First-principles data

According to DFT-r2SCAN, magnesium chromate in Cmcm, #63 has a shortest Cr–O distance of 1.61 Å and a shortest Mg–O distance of 2.07 Å.

At the DFT-r2SCAN level, LaPdSi2 in Cmcm (+2.25% biaxial strain in the (001) plane, other dimensions held) shows a D(E) averaged from about 0.2 eV below to about 0.2 eV above EF of 0.394 states/eV per atom and a mean in-plane normal stress in the tension-positive convention of 5.007 GPa.

At the DFT-r2SCAN level, anticotunnite magnesium germanide (-0.8% biaxial strain in the (001) plane) shows a V/N of 20 Å³/atom.

At the DFT-r2SCAN level, IrRh₂Mn in I4/mmm, #139 shows an average QTAIM charge of Mn of 0.93 e, an average QTAIM charge of Rh of -0.23 e and an average QTAIM charge of Ir of -0.48 e.

According to PET-OMAD-S (machine-learned potential), IrCoRu₂Mo₂Si₆ in Fmm2, #42 (+3.6% shear strain between [010] and [001]) has a lowest optical-branch frequency at the BZ center (negative for an imaginary mode) of 121.8 cm-1.

According to DFT-r2SCAN, In₃Pt₂Sr₃ in C2/m, #12 has a Sr-4d N(EF) per eV per Sr atom of 0.31, a Pt-5d N(EF) per eV per Pt atom of 0.17, an In-5s N(EF) per eV per In atom of 0.048 and an In-5p N(EF) per eV per In atom of 0.56.

According to r²SCAN+rVV10 with HSE06 band edges, a cubic CdS(111)A/Be₂C(111) stack has a hole barrier from CdS into Be₂C of -1.63 eV and an electron barrier from Be₂C into CdS of -1.43 eV.

According to DFT-r2SCAN, AlSiSb in P3m1, #156 (-1.5% biaxial strain in the (11-20) plane) has a strain component in the direction normal to (11-20) of 0.935 %.

According to DFT-r2SCAN, VRh₂O₆ in P321, #150 has a V/N of 10 Å³/atom.

According to HSE06 + spin-orbit coupling, electrons in Ba3CaGe2 in Ibam has a S at carrier concentration 1e+18 cm⁻³ and T = 600 K of -259 uV/K, a S at carrier concentration 1e+19 cm⁻³ and T = 600 K of -241 uV/K, a S at carrier concentration 1e+20 cm⁻³ and T = 600 K of -98 uV/K and a S at carrier concentration 1e+21 cm⁻³ and T = 600 K of -73 uV/K.

At the r²SCAN+rVV10 level, Hf₄AsTe₅ in C2/m, #12 shows an average Bader volume per Hf atom of 14.9 Å^3, an average Bader volume per As atom of 25.7 Å^3 and an average Bader volume per Te atom of 36.0 Å^3.

At the r²SCAN+U level, SnCoF₆ in R-3, #148 shows a 2p orbital population per F atom (occupied states) of 5.6 and a DOS-weighted average of E − E_VBM over occupied F 2p states of -3.86 eV.

At the DFT-r2SCAN level, CaAsP in Cc, #9 shows a K/μ of 1.34, a longitudinal sound velocity of 5.05 km s⁻¹, a transverse speed of sound of 3.09 km s⁻¹, a mean sound velocity vm of 3.41 km s⁻¹, a Debye temperature θD of 358 K and a κL,min of 0.78 W/m·K.

At the DFT-HSE06 level, ordered Cd₀.₅Zn₀.₅O in R3m, #160 shows a calculated bandgap energy of 1.2 eV.

At the DFT-r2SCAN level, NiZn15 in P-6m2 shows an ε2 at 0.5 eV excluding the intraband (Drude) term of 94, an ε2 at 0.75 eV excluding the intraband (Drude) term of 27, an ε2 at 1 eV excluding the intraband (Drude) term of 14, an ε2 at 1.25 eV excluding the intraband (Drude) term of 20, an ε2 at 1.5 eV excluding the intraband (Drude) term of 48 and an ε2 at 2 eV excluding the intraband (Drude) term of 43.

At the r²SCAN+U level, PuIn₂CsCl₆ in C2, #5 shows an E_above_hull of 40 meV atom⁻¹ and a crystal density of 3.57 g/cc.

According to DFT-r2SCAN, SnTi₃O₇ in P2₁/m, #11 has a V/N of 12 Å³/atom.

As measured, unstrained Ba2CdTeO6 (Fm-3m) has a highest zone-centre phonon of 745 cm⁻¹ (powder, Raman). According to r²SCAN+D3(BJ)-ATM, Ba2CdTeO6 in R-3 (+2.4% biaxial strain in the (0001) plane) (remark: without LO-TO splitting) has a highest Γ-point phonon frequency of 699 cm-1.

At the DFT (LDA) level, ordered CdS₀.₂₅Te₀.₇₅ in P-43m, #215 shows a hole effective mass (harmonic mean over directions) of 0.133 m₀.

At the DFT-r2SCAN level, MoVSc₂C₄ in P-6m2, #187 (remark: the magnetic order is undecided) shows a net magnetic moment μ of 0.0 μB per atom.

According to DFT-r2SCAN, Pt₆RhCo in P4/mmm, #123 has a modulus of elasticity in shear of 96.1 GPa, an elastic modulus of 255 GPa, a Poisson ratio (ν) of 0.33, a crystal density of 18.8 g/cc, a K of 246 GPa and a Ranganathan–Ostoja-Starzewski anisotropy index of 0.42.

At the DFT-HSE06 level, the (152) surface of Cd3Zn2TeSe4 in Imm2 (ending in Cd2Se over CdZn2TeSe3, from the bulk band edges) shows a surface EA of 4.3 eV.

According to DFT-r2SCAN, iridium monoboride in P6₃/mmc, #194 (remark: metallic, and in good metals electrons carry most of the heat) has a Wiedemann–Franz estimate of κe at room temperature of 96 W/m·K, a K/μ of 2.46, a longitudinal sound velocity of 5.65 km s⁻¹, a transverse speed of sound of 2.90 km s⁻¹, a mean sound velocity vm of 3.25 km s⁻¹, a Debye temperature θD of 443 K and a κL,min of 1.3 W/m·K.

According to DFT-r2SCAN, ZnPdZrSc in P4mm, #99 has a Zr quadrupolar coupling magnitude of 8.38 MHz, a max. NQR freq. (Zr) of 2.52 MHz, a Pd-site Vzz of -3.66 ×10²¹ V/m², an asymmetry parameter of the electric field gradient at Pd of 0.00, a Pd quadrupolar coupling magnitude of 58.4 MHz and a max. NQR freq. (Pd) of 17.5 MHz.